DFT results

DFT (r2SCAN) gives Heusler Co2MnSi a calculated band gap of 0.00 eV. Experimentally, it has a band gap of 0 eV (full-Heusler, metallic, no gap). hybrid DFT (HSE06) predicts that AgPtO3 in Fd-3m has a calculated band gap of 0.00 eV. hybrid DFT (HSE06) gives a slab model of the (110) surface of LaYRhCu (approximately 10 Å thick) a calculated band gap of 0.00 eV. hybrid DFT (HSE06) predicts that SrAl2Se4 in Cccm has a calculated band gap of 4.10 eV. r²SCAN+rVV10 gives Cs2S2O6 in P63mc a calculated band gap of 6.08 eV. HSEsol predicts that NbPt in P4/nmm (constrained to the WPt lattice) has a calculated band gap of 0.00 eV. Measurements on unstrained NbPt (phase not stated) find a band gap of 0 eV (a metal, no gap). hybrid DFT (HSE06) gives Mg8TiSi3S16 in Pm a calculated band gap of 3.19 eV. DFT (r2SCAN) gives Na5VO5 in Pbcm a calculated band gap of 2.47 eV. r²SCAN+rVV10 gives ScSb2S4Br in C2/m a calculated band gap of 1.81 eV. DFT (r2SCAN) gives the (101) surface of Ti2Co2Pd in P4/mbm (5.3 Å film) a calculated band gap of 0.00 eV. DFT (r2SCAN) predicts that La3Pd2Au3 in Cmcm has a calculated band gap of 0.00 eV. hybrid DFT (HSE06) predicts that Bi4Se3S3 in Pmc21 has a calculated band gap of 1.70 eV. hybrid DFT (HSE06) predicts that C13H8AgF3N4O3S2 in P-1 has a calculated band gap of 2.83 eV. DFT (r2SCAN) gives RuOs2 in Cmcm a calculated band gap of 0.00 eV. HSEsol predicts that Cs2HgSe2 in C2/m (ε_biax = +1.2% in the (001) plane) has a calculated band gap of 2.48 eV. As measured, Cs2HgSe2 (Pbam) has an optical gap of 3.0 eV (at an unstated temperature, by diffuse reflectance, on a powder). hybrid DFT (HSE06) gives Hg4CdS3Se2 in I4mm a calculated band gap of 0.00 eV.